Simulation summary

1. Zr4SnS8 in R-3m, neutral S interstitial, 26-atom cell: r2SCAN N(E) within ~0.4 eV of E_F 0.385 states/eV per atom
2. orthorhombic Zr₂As in Pnma: r2SCAN interband part of Im ε(ω) at a photon energy of 3 eV 13, interband part of Im ε(ω) at a photon energy of 5 eV 9.7
3. Si₃Ge(110) [diamond structure (100)] grown on AuI(001): r2SCAN+rVV10 with HSE06 band edges valence-band edge of Si₃Ge above that of AuI 0.748 eV, conduction-band edge of Si₃Ge above that of AuI -0.529 eV
4. 3R-MoSe₂ in R3m, Ta_Mo: r2SCAN+rVV10 with HSE06 band edges E(-1/0) - E_VBM 0.08 eV, E_CBM - E(-1/0) 1.33 eV
5. cubic Yb₄Mg₄Fe₃H₂₂ in P4̄3m, hole carriers: HSE06 with spin–orbit coupling (remark: The holes are so heavy that they may hop rather than move in bands, which the calculation assumes) thermopower at 900 K for a doping level of 1e+18 cm⁻³ -827 uV/K, thermopower at 900 K for a doping level of 1e+21 cm⁻³ 439 uV/K
6. monoclinic InAsTe₃ in P2₁/m, hole carriers: HSE06 with spin–orbit coupling thermopower at 300 K for a doping level of 1e+18 cm⁻³ 12 uV/K, thermopower at 300 K for a doping level of 1e+19 cm⁻³ 280 uV/K, thermopower at 300 K for a doping level of 1e+20 cm⁻³ 188 uV/K, thermopower at 300 K for a doping level of 1e+21 cm⁻³ 63 uV/K
7. tetragonal YScAu in I4mm: PBEsol lowest zone-centre optic mode frequency (negative when imaginary) 88.30 1/cm
8. monoclinic La₂MgMnO₆ in C2/m: r2SCAN+U calculated E_g 2.97 eV
9. monoclinic PbGe(PO₄)₂ in C2/c, n-type conduction: HSE06 with spin–orbit coupling maximum S²σ/τ at 300 K 3.3 ×10¹⁰ W/(m K² s), maximum S²σ/τ at 600 K 6.3 ×10¹⁰ W/(m K² s), maximum S²σ/τ at 900 K 7.5 ×10¹⁰ W/(m K² s)
10. P63/mmc MoS2(0001) on P21/c La2Si2O7(011): r2SCAN+rVV10 work per unit area to separate the interface into two free surfaces 0.343 J m-2, shortest interatomic distance across the interface 3.15 Å, interfacial dipole energy 0.692 eV
11. CsCl2 in I4/mmm: PBEsol V/N 37.6 Å3/atom
12. orthorhombic MgGa in Cmcm: r2SCAN orbital-resolved DOS at E_F for Ga 4s (eV⁻¹ per Ga atom) 0.036, orbital-resolved DOS at E_F for Ga 4p (eV⁻¹ per Ga atom) 0.47
13. Pt₃Sn(111)/ML MoTe₂: r2SCAN+rVV10 unrelaxed interfacial cleavage energy 1.12 J m-2, interlayer distance 2.73 Å, contact work function 5.26 eV, ΔE_vac on adding the sheet -0.945 eV
14. orthorhombic CaV₂O₄ in C222₁: r2SCAN+U V/N 10.6 Å3/atom; vs observed: CaV2O4 (Pnma): volume 10.54 Å³/atom (diffraction)
15. tetragonal Sn₂HfO₄ in P4₂/mbc: CHGNet 0.3.0 (machine-learned potential) modulus of rigidity (Hill average) 16.46 GPa, Young's modulus (Voigt–Reuss–Hill average) 42.57 GPa, single-crystal elastic constant C11 41.56 GPa, single-crystal elastic constant C12 31.89 GPa, single-crystal elastic constant C13 19.20 GPa, single-crystal elastic constant C33 93.96 GPa
16. monoclinic CuGaW₂O₈ in C2/c, neutral V_O (next to 1 Ga and 1 W), 48-atom supercell: HSE06 calculated largest energy gap near the Fermi level 1.488 eV, calculated energy gap between occupied and unoccupied states 1.488 eV
17. Ba3Hf2VO9 in P-3m1, neutral Cu interstitial, 30-atom cell: r2SCAN maximum atomic displacement in the host lattice 0.481 Å
18. Rb2GaPu3O12 in C2/m: r2SCAN n-type DOS effective mass 2.9 mₑ, effective density of states for electrons at T = 300 K 1.2e+20 per cm³, energy offset of the next same-spin conduction band 0.03 eV, separation between the spin-up and spin-down conduction band minima 0.31 eV, effective hole mass 20 mₑ, m*_DOS,h 10 mₑ
19. cubic Ag₃Ge₅P₆ in I4̄3m: r2SCAN VB1–VB2 splitting 0.53 eV
20. monoclinic Sr₂CeNpS₆ in P2₁/c: r2SCAN+rVV10 average partial charge on strontium by Bader partitioning 1.57 e, average partial charge on cerium by Bader partitioning 1.97 e, average partial charge on neptunium by Bader partitioning 2.05 e, average partial charge on sulfur by Bader partitioning -1.19 e
21. YScWO6 in P-31c, electrons: r2SCAN with spin–orbit coupling maximum S²σ/τ at 300 K 11 ×10¹⁰ W/(m K² s), maximum S²σ/τ at 600 K 12 ×10¹⁰ W/(m K² s), maximum S²σ/τ at 900 K 12 ×10¹⁰ W/(m K² s)
22. orthorhombic TiGeO₄ in Cmmm, 1/1 SL: TASK strong-absorption onset (α = 10 μm⁻¹) 4.065 eV, spectral reflectance at 589 nm 14.96 %, 589 nm refractive index 2.261, k (589 nm) 0.000, 193 nm refractive index 2.133, k (193 nm) 0.729
23. Cs2Co3S4 in Ibam: r2SCAN principal EFG component V_zz at the Cs site -6.09 ×10²¹ V/m², Cs quadrupolar asymmetry parameter η_Q 0.33, absolute value of eQV_zz/h at the cesium nucleus 0.505 MHz, maximum cesium nuclear quadrupole resonance (NQR) frequency 0.107 MHz, principal EFG component V_zz at the S site -2.94 ×10²¹ V/m², S quadrupolar asymmetry parameter η_Q 0.37
24. monoclinic GdO₂ (110) surface in C2/m, outermost layer O, subsurface Gd: r2SCAN out-of-plane displacement of outer oxygen atoms (positive away from the slab centre) -0.41 Å